Simulation summary

We ran GGA-PBEsol on cubic Na3In in Fm-3m, #225 (at the lattice parameters of Na3Hg) and found that its lowest q = 0 optical phonon frequency ν_opt (minus sign if imaginary) is 90.20 cm⁻¹. We ran r²SCAN on hexagonal KAuBi in P63/mmc, #194 and found that its D_calc is 7.22 g/cm3, its cohesive energy per atom is 2.52 eV/atom and its density of states at the Fermi energy is 0.44 per eV per atom. We ran GGA-PBEsol on cubic zirconium monocarbide in Fm-3m, #225 (at the lattice parameters of TaC) and found that its electron-phonon resistivity at 300 K is 7.5 μΩ cm. As measured, unstrained ZrC (cubic (A1), Fm-3m) has a resistivity of 42 μΩ cm. When Pd2SbPo in P-6m2 is calculated with r²SCAN, the spectral width of the hyperbolic region is 0.00 eV, the chroma √(a*² + b*²) is 3, the CIELAB L* is 86, the a* (redness/greenness) is 2, the colour coordinate b* is 3 and the smallest eigenvalue of the plasma frequency tensor is 5.98 eV. We ran r2SCAN+rVV10 on rhombohedral SrBi2Po4 in R-3m, #166 and found that its ΔE_f is -0.57 eV/atom. We ran EAM (force field) on B2 Mo0.5W0.5 and found that its ΔH_mix from the Im-3m end members Mo and W is 12.64 meV/atom. We ran optB86b-vdW on rhombohedral Hg3PoF6 in R-3, #148 and found that its ΔE_f is -1.58 eV/atom. We ran GGA-PBEsol on cubic BaSnO3 in Pm-3m (at 10 GPa) and found that its K_0 is 199 GPa. Experimentally, BaSnO3 (Pm-3m) at ambient pressure has a bulk modulus of 145.8 GPa (polycrystal, 95% dense, ultrasonic pulse-echo). When ScS in P63/mmc is calculated with PET-OMAD-S (machine-learned potential), the Hill-averaged shear modulus G_H is 54.98 GPa, the VRH-averaged elastic modulus E is 138.8 GPa, the elastic stiffness constant C11 is 142.7 GPa, the elastic stiffness constant C12 is 49.40 GPa, the elastic stiffness constant C13 is 85.46 GPa and the elastic stiffness constant C33 is 169.2 GPa. We ran r²SCAN on orthorhombic ScMnBe in Imma, #74 and found that its largest site-resolved magnetic moment is 3.32 Bohr magnetons, its magnetization is 0.00 T, its magnitude of the spin polarization at the Fermi level is 0.0 % and its energy change from FM to the most stable non-FM ordering is -184.9 meV per magnetic atom. We ran r2SCAN on AlSb grown at 850 °C with anion share 1, incorporating 45% AlAs and 10^20.4 beryllium atoms per cm³ and found that its acceptor level above the valence band maximum is 0.0421 eV. When tetragonal ScAl2N3 in I-4m2, #119 is calculated with optB88-vdW (remark: doubtful), the directionally averaged hole effective mass (harmonic mean) is 1.812 m₀. We ran GGA-PBEsol on hexagonal nickel(II) selenide in P63/mmc, #194 and found that its D(E) averaged from about 0.2 eV below to about 0.2 eV above E_F is 0.619 states/eV per atom, its mean Fermi speed is 4.407 10⁵ m/s, its orientationally averaged unscreened plasma frequency is 5.361 eV, its unscreened plasma energy in the basal plane is 4.805 eV, its c-axis unscreened plasma energy is 6.328 eV and its direction-averaged resistivity scaling figure of merit (ρ_0λ) is 8.219 10⁻¹⁶ Ω m². When cubic Rb2LiAlF6 in Fm-3m, #225 is calculated with TASK, the excess of the minimum direct energy gap over E_g (DFT, TASK functional) is 0.00 eV. When LiMo3Se3 in P63/m is calculated with r²SCAN, the magnetic moment per atom is 0.00 μ_B/atom. We ran r2SCAN+U on hexagonal FeScO3 and found that its energy gain ΔE of the lowest spin order identified, collinear or noncollinear, vs. the candidate's own order is 13.4 meV per magnetic atom, its noncollinear stabilization energy with the crystal structure held fixed is 17.6 meV per magnetic atom, its spin-spin angle θ_ij of the nearest noncollinear pair is 120 degrees, its E(lowest collinear) − E(noncollinear) is 13.4 meV per magnetic atom, its energy lowering from the most stable planar or collinear to a non-coplanar spin structure is 0.0 meV per magnetic atom and its ΔE = E(FM) − E(lowest order, noncollinear included) is 192 meV per magnetic atom. We ran r²SCAN on tetragonal BaPdPb3 in I4mm, #107 and found that its volume is 30.0 A^3/atom. When orthorhombic BaUOsO7 in Cmcm, #63 is calculated with r2SCAN+rVV10, the volume is 13.9 A^3/atom. When PrBO3 in Pnma is calculated with r²SCAN, the ΔE_f is -3.28 eV/atom. We ran r2SCAN with independent particles and HSE06's gap, at 589 nm on cubic cadmium peroxide and found that its double refraction at 589 nm (if that is longer than the direct-gap wavelength) is 0.000 and its refractive index at 589 nm (for photon energies below the direct gap) is 1.95. We ran r²SCAN on rocksalt lithium chloride in Fm-3m, #225 (biaxially strained by +1.5% in the (110) plane) and found that its volume is 16.9 A^3/atom. In the lab, unstrained LiCl (Fm-3m) shows a volume of 17.00 Å³/atom (diffraction). We ran PBE+D3(BJ) on berndtite (tin(IV) sulfide) in P-3m1, #164 (biaxially strained by -0.75% in the (0001) plane) (remark: doubtful) and found that its directionally averaged hole effective mass (harmonic mean) is 0.944 m₀. We ran r2SCAN+U on orthorhombic Cs2TlNiO4 in Aem2, #39 and found that its volume is 21.1 A^3/atom. When B2 PdCu in Pm-3m (+2.4% biaxial strain in the (001) plane, other dimensions held) is calculated with GGA-PBEsol, the avg. NN distance r_NN is 2.606 Å, the shortest center-to-vertex distance in the Cu coordination polyhedron is 2.606 Å and the longest Cu bond length in the first coordination shell is 2.606 Å. We ran r²SCAN on rhombohedral ScNbN2 in R-3m, #166 and found that its D_calc is 6.32 g/cm3, its cohesive energy per atom is 6.74 eV/atom and its density of states at the Fermi energy is 0.361 per eV per atom. We ran HSE06@PBE on SiGe in Ama2 (+1% uniaxial strain along [010]) and found that its theoretical energy gap is 0.95 eV. When Si0.5Ge0.5 (alloy, amorphous) is measured, the optical gap is 1.45 eV (film, hydrogenated a-Si,Ge:H, about 50 at.% Ge, glow discharge, Tauc plot). When orthorhombic YPtSi in Pnma, #62 is calculated with r2SCAN+rVV10, the flat-surface solar absorptance is 49 %, the plasmonic figure of merit −ε′/ε″ at 633 nm is 0.00, the reflectance (633 nm) is 45 %, the luminous transmittance in daylight (10 nm film) is 35 % and the absolute reflectance anisotropy between polarizations at 633 nm is 16 points. We ran GGA-PBE on Nb9Ru7 in Pm-3m and found that its magnetic moment per atom is 0.00 μ_B/atom. When tetragonal ordered Ge0.5Si0.5C in P-4m2, #115 (-0.5% axial strain in the [001] direction) is calculated with GGA-PBEsol, the strain averaged over the two transverse directions is 0.132 %. When monoclinic lanthanum yttrium oxide in P21/m, #11 is calculated with GGA-PBE, the effective mass of electrons is 1.18 m₀. We ran r²SCAN on monoclinic Zr2VO5(PO4) in C2/m, #12 and found that its D_calc is 3.72 g/cm3, its formation energy with respect to competing phases is 23 meV/atom and its cohesive energy per atom is 6.53 eV/atom. We ran optB86b-vdW on orthorhombic InSnF3 in P212121, #19 and found that its theoretical energy gap is 2.19 eV.